cubic Eu3Sb5O12 [#217]
functional: PBEsol
total magnetic moment per atom: 0.90 μ_B/atom

cubic Co3NSe [#227]
functional: PBEsol
formation energy per atom: -0.14 eV atom⁻¹

rhombohedral Cu3TaTe3Se [#160]
functional: r²SCAN
V/N: 25.6 Å³ per atom

antifluorite K2O [#225]
functional: a calculation of effective masses (r2SCAN on HSE06's structure, without spin-orbit coupling)
⟨m_h*⟩: 5.71 m_e
m*_DOS,e: 0.42 m_e
electron effective mass in the lightest direction: 0.42 m_e
electron effective mass in the heaviest direction: 0.42 m_e
energy of the next band above the CBM at the same k-point, relative to the CBM: 3.76 eV
hole density-of-states effective mass: 23.13 m_e

BN [F-43m], -2% biaxial strain in the (110) plane
functional: PBE
electron band mass: 0.38 m_e

wurtzite AlN [P63mc], at 1.5 GPa
functional: PBEsol
incompressibility: 208 GPa
lab value: AlN (wurtzite, P63mc) at ambient pressure: bulk modulus 207.9 GPa

AuAg2Sn [P3m1]
functional: SevenNet-0 (machine-learned potential)
lowest ω_opt(Γ) (< 0 if imaginary): 34.41 cm-1

SnS2 [C2/m]
functional: r²SCAN
electron band mass: 0.46 m_e

monoclinic C3H4O2Se [#4]
functional: r2SCAN+D4
total magnetic moment per atom: 0.00 μ_B/atom

Li7Mn2O6F3 [P-31m]
functional: r2SCAN+U
formation energy per atom: -2.52 eV atom⁻¹

hexagonal BaSiO2Cl2 [#194]
functional: r2SCAN+rVV10
crystallographic density D_x: 3.23 g/cc
E_hull (compound itself excluded from the hull): 53 meV atom⁻¹
atomization energy per atom: 5.55 eV atom⁻¹

ZnGa [R-3m]
functional: r2SCAN+rVV10
crystallographic density D_x: 7.08 g/cc
E_hull (compound itself excluded from the hull): 73 meV atom⁻¹
atomization energy per atom: 2.28 eV atom⁻¹
density of states at the Fermi level: 0.25 per eV per atom

rhombohedral LaGdAl2O6 [#155]
functional: r²SCAN
crystallographic density D_x: 6.97 g/cc
E_hull (compound itself excluded from the hull): 16 meV atom⁻¹
atomization energy per atom: 6.80 eV atom⁻¹

B2O3 [R-3c], sheet, 2 layers
functional: rev-vdW-DF2
cleavage energy: 0.28 J m⁻²

trigonal AlB2N2P [#156], (0001) in-plane biaxial strain of -2%
functional: LAK
total energy per atom referenced to zero strain: 12.62 meV atom⁻¹
average of the two in-plane principal stresses (tension taken as positive): -10.50 GPa

tetragonal K2CdSiS4 [#121]
functional: an optimally tuned hybrid with spin-orbit coupling
calculated band-gap energy: 5.15 eV

monoclinic Cu2FeVO4 [#11]
functional: r2SCAN+U
total magnetic moment per atom: 0.00 μ_B/atom

orthorhombic K2AuNbO4 [#38]
functional: r²SCAN
crystallographic density D_x: 5.61 g/cc
E_hull (compound itself excluded from the hull): 13 meV atom⁻¹
atomization energy per atom: 4.96 eV atom⁻¹

cubic Ni3CdH [#221]
functional: r²SCAN
V/N: 10.3 Å³ per atom

CuGa2Ge2P5 [C2]
functional: r²SCAN
total magnetic moment per atom: 0.00 μ_B/atom

orthorhombic Li2TcN3 [#36]
functional: r²SCAN
crystallographic density D_x: 3.52 g/cc
E_hull (compound itself excluded from the hull): 182 meV atom⁻¹
atomization energy per atom: 4.37 eV atom⁻¹

α-NaFeO2-type KBiS2
functional: PBEsol
V/N: 26.6 Å³ per atom
lab value: volume 27.18 Å³/atom (293 K, diffraction)

rhombohedral MnGeO3 [#161], pressure: 7.5 GPa
functional: PBEsol
remark: not the ground state
total magnetic moment per atom: 1.00 μ_B/atom

tetragonal AcHO [#129]
functional: r²SCAN
crystallographic density D_x: 7.43 g/cc
E_hull (compound itself excluded from the hull): -61 meV atom⁻¹
atomization energy per atom: 5.26 eV atom⁻¹

Ti3Ir2PtGa3 [P-62m]
functional: r²SCAN
crystallographic density D_x: 11.30 g/cc
atomization energy per atom: 5.60 eV atom⁻¹
density of states at the Fermi level: 0.229 per eV per atom

Hf3H2F10 [P-1]
functional: r²SCAN
crystallographic density D_x: 6.84 g/cc
E_hull (compound itself excluded from the hull): 56 meV atom⁻¹
atomization energy per atom: 5.56 eV atom⁻¹

B2 VRu
functional: PBEsol
remark: without LO-TO splitting
highest optical phonon frequency at Γ: 91 cm-1

cubic ScCu2In [#225], lattice fixed to that of TiCu2In
functional: PBEsol
incompressibility: 154 GPa

orthorhombic ZnVBrCl3 [#26]
functional: r2SCAN+U
formation energy per atom: -1.32 eV atom⁻¹

lonsdaleite Si, uniaxially strained by +1.5% along [11-20], zero transverse strain
functional: AM05
calculated direct gap E_g,dir: 0.820 eV
lab value: unstrained Si (phase not stated): smallest direct gap 3.4 eV (4 K)

CuGaS2, doped with 10^20 cm⁻³ Zn, grown at 900 °C with anion share 1 and copper share 1
functional: VASP (PBEsol)
remark: in holes, at the solubility limit
log10 of the doping limit per cubic centimeter: 20.97

orthorhombic CsZnFeF6 [#74]
functional: r2SCAN+U
V/N: 15.8 Å³ per atom